Computed values

Ni2SnIn (P4/mmm) by HSE06 hybrid DFT → mean atomic volume 15.2 A^3/atom
Tl3AlCr2Se6 (C2/m) by r2SCAN meta-GGA → mean atomic volume 23.7 A^3/atom
Fe4Hf4Ge7 (No. 139) by r2SCAN meta-GGA → mean atomic volume 15.3 A^3/atom
AuTlI4 (C2/m) by DFT (PBEsol) → mean atomic volume 38.4 A^3/atom
Ni2Ru2MoTaSi6 (No. 8), +1% uniaxial strain parallel to [001] by PET-OMAD-S (machine-learned potential) → mean atomic volume 14.7 A^3/atom
ICl3 (iodine trichloride) (No. 2), under an applied pressure of 6 GPa by PBEsol+D3 → mean atomic volume 22.4 A^3/atom; vs observed: ICl3 (P-1) at ambient pressure: volume = 30.47 Å³/atom (diffraction)
C6H6N4O3Pb (No. 2) by r²SCAN+rVV10 → mean atomic volume 10.2 A^3/atom; vs observed: volume = 10.57 Å³/atom (150 K, diffraction)
Ru3AlSb4 (Pm) by r²SCAN+rVV10 → mean atomic volume 19.4 A^3/atom